{"compound": "TiO2 (101) (I4_1/amd)/rhombohedral GeTe (11-20) heterostructure", "method": "r²SCAN+rVV10 with HSE06 band edges", "valence-band offset (film minus the substrate) [eV]": -3.62, "conduction-band offset (film minus the substrate) [eV]": -0.736}
{"compound": "Li2CdSnBr6", "space_group": "R3", "method": "r2SCAN", "static dielectric constant": 17.3}
{"compound": "zinc selenate (ZnSeO4)", "space_group": "Cmcm", "experimental value": "ZnSeO4 (phase not stated): formation enthalpy = -664.73 kJ/mol (298.15 K, solution calorimetry)", "method": "r2SCAN", "formation energy per atom [eV per atom]": -1.03}
{"compound": "Sc2PdCuGa4", "space_group": "Amm2", "method": "r2SCAN", "C11 [GPa]": 170, "C12 [GPa]": 97.2, "C13 [GPa]": 65.7, "C22 [GPa]": 202, "C23 [GPa]": 57.5, "C33 [GPa]": 207}
{"compound": "Hf6Co16Si7", "space_group": "Fm-3m", "method": "r2SCAN", "maximum sphere-projected spin moment [μB]": 1.13, "energy by which the best altermagnetic configuration is favored over the best non-altermagnetic one [meV per magnetic atom]": -61}
{"compound": "lead metastannate (PbSnO3)", "space_group": "C2/m", "system": "(100) surface, 18.8 Å thick", "experimental value": "bulk PbSnO3 (Fd-3m): band gap = 2.8 eV (powder, UV-vis diffuse reflectance)", "method": "PBEsol", "calculated E_gap [eV]": 2.00}
{"compound": "K3NpMo2O10", "space_group": "P-1", "method": "r²SCAN+U", "K 3p electron count per atom (filled states)": 6.0, "occupied K 3p band centre relative to the VBM [eV]": -12.42, "Np 6d electron count per atom (filled states)": 1.5, "occupied Np 6d band centre relative to the VBM [eV]": -3.95, "Np 5f electron count per atom (filled states)": 3.8, "occupied Np 5f band centre relative to the VBM [eV]": -1.12}
{"compound": "Ba2TaNb4O9", "space_group": "P4/mmm", "method": "r2SCAN", "Ta NQCC (absolute value) [MHz]": 2663, "highest Ta NQR frequency [MHz]": 571}